Simulation summary

YWN<sub>3</sub> [Ama2, no. 40] was studied in DFT (r2SCAN), where its mean atomic volume equals 15 A^3/atom.
ordered CuIn<sub>0.5</sub>Ga<sub>0.5</sub>S<sub>2</sub> [I-42m, no. 121] was studied in PET-OMAD-S (machine-learned potential), where its mean atomic volume equals 19 A^3/atom.
ordered TiRh<sub>2</sub>Si<sub>0.5</sub>Ge<sub>0.5</sub> [Cmmm, no. 65] was studied in OFR2, where its mean atomic volume equals 14 A^3/atom.
ordered Mg<sub>0.75</sub>Zn<sub>0.25</sub>S<sub>0.5</sub>Te<sub>0.5</sub> [Pmm2, no. 25] was studied in PET-MAD-S 1.6 (machine-learned potential), where its mean atomic volume equals 27 A^3/atom.
Ta<sub>4</sub>Co<sub>5</sub> [I4/mmm, no. 139] was studied in DFT (PBEsol), where its mean atomic volume equals 13 A^3/atom.
VRuPd [Cmc2<sub>1</sub>, no. 36] was studied in DFT (r2SCAN), where its mean atomic volume equals 14 A^3/atom.
GdO(OH) [P2<sub>1</sub>/m, no. 11] was studied in DFT (r2SCAN), where its mean atomic volume equals 12 A^3/atom.
Within DFT (PBEsol), c-Zr<sub>3</sub>N<sub>4</sub> (-2% biaxial strain in the (001) plane) is found to have a mean atomic volume of 10 A^3/atom. Measurements on unstrained Zr3N4 (I-43d) find a volume of 10.94 Å³/atom (diffraction).